Calculated properties

Compound & Space group & Case & Method & Remark & Result & experiment \\
\hline
Gd₃YIr₆Ga₂ & R3m, No. 160 & - & DFT-r2SCAN & - & density of states N(E) averaged over approximately E_F ± 0.4 eV 0.571 states/eV per atom; electron spin polarization in an energy window around E_F 5.84 %; maximum zone-centre phonon frequency ω_max of the modelled cell 265.9 cm-1; highest spin magnetic moment among all atomic sites 7.124 Bohr magnetons; mixing energy relative to Y₂Ir₃Ga and Gd₂Ir₃Ga in the R3̄m structure 1.151 meV/atom & - \\
YAg₃F₇ & Cm, No. 8 & - & DFT-HSE06 & - & calculated energy gap for one spin direction 4.07 eV & - \\
HoAs & Fm-3m & - & DFT-r2SCAN & - & volume per atom 24.1 Å3/atom & volume = 24.02 Å³/atom (diffraction) \\
Rb₂LaNb₂O₇ & Cmcm, No. 63 & - & DFT-r2SCAN & - & perceptual lightness L* 34; a* value -1; yellowness (b*) -9; chroma C* 9 & - \\
ordered Mg₀.₇₅Hg₀.₂₅S & Pmn2₁, No. 31 & - & DFT-r2SCAN & without LO-TO splitting & top zone-centre optical mode 357 cm-1 & - \\
La₃Cu₄Au₂ & C2/m, No. 12 & - & DFT-r2SCAN & - & volume per atom 21.9 Å3/atom & - \\
LiZr₃Se₆ & P3̄m1, No. 164 & - & r2SCAN+rVV10 & - & Drude plasma energy ħΩ_p 2.50 eV; Fermi velocity v_F (rms) 4.47 ×10⁵ m/s; ρλ 36.0 ×10⁻¹⁶ Ω m²; minimum plasma energy ħω_p 0.40 eV; ω_p,max 3.05 eV; resistivity scaling figure of merit ρλ for the best axis 24.2 ×10⁻¹⁶ Ω m² & - \\
La₂AgP₂O & C2/m, No. 12 & La vacancy, 4i, frac. coords. 0.17 0 0.73, growth conditions minimizing the defect's E_form & r2SCAN with HSE06 band edges & further charges may be stable & formation energy ΔE_f with the Fermi level at the center of the bandgap 2.45 eV & - \\